hexagonal barium gallium nitride (Ba3GaN3) in P63/m, no. 176
functional: hybrid DFT (HSE06)
theoretical band gap E_g: 1.19 eV

triclinic LiGeSe2 in P-1, no. 2
functional: DFT (r2SCAN)
volume: 23.8 Å³/atom
experiment: volume 23.17 Å³/atom (296 K, diffraction)

α-NiS in P63/mmc, no. 194
functional: DFT (LDA)
volume: 12.4 Å³/atom
experiment: volume 13.60 Å³/atom (diffraction)

KNaThF6 in P-3, electrons
functional: r2SCAN + SOC
remark: The electrons are so heavy that they may hop rather than move in bands, which the calculation assumes
thermopower S with 1e+18 carriers/cm³ at 900 K: -854 μV K⁻¹
thermopower S with 1e+19 carriers/cm³ at 900 K: -656 μV K⁻¹
thermopower S with 1e+20 carriers/cm³ at 900 K: -457 μV K⁻¹
thermopower S with 1e+21 carriers/cm³ at 900 K: -258 μV K⁻¹

EuCu5 in P6/mmm
functional: DFT (r2SCAN)
average interband ε₂ between 800 and 2500 nm: 43

α-GaN, N-on-Ga antisite defect (NGa)
functional: DD-RSH-CAM
ε(1+/2+) − E_v: 1.17 eV
E_c − ε(1+/2+): 2.46 eV
ε(0/1+) − E_v: 2.54 eV
E_c − ε(0/1+): 1.09 eV

trigonal barium zinc niobium oxide (Ba3ZnNb2O9) in P-3m1, no. 164, at a temperature of 600 K
functional: DFT (r2SCAN)
cutoff frequency for 50% of the phonon heat transport: 75 cm⁻¹
cutoff frequency for 90% of the phonon heat transport: 328 cm⁻¹

monoclinic zinc molybdenum oxide (Zn3Mo2O9) in P21/m, no. 11
functional: DFT (r2SCAN)
avg. Bader charge (Zn): 1.42 e
avg. Bader charge (Mo): 2.74 e
avg. Bader charge (O): -1.08 e

AuZn4Ga in Imma
functional: DFT (r2SCAN)
theoretical band gap E_g: 0.00 eV

monoclinic C6H8N2O2 in P21/c, no. 14
functional: rVV10
volume: 8.5 Å³/atom
experiment: volume 9.13 Å³/atom (100 K, diffraction)

monoclinic ordered ZnTe0.5Se0.5 in Cm, no. 8, H in an interstitial position (H_{i})
functional: hybrid DFT (HSE06)
ε(1-/1+) − E_v: 1.18 eV
E_c − ε(1-/1+): 0.93 eV

trigonal titanium arsenide (Ti2As) in P31m, no. 157
functional: hybrid DFT (HSE06)
electronic DOS in a window of about ±0.4 eV centered on the Fermi energy: 0.747 states/eV per atom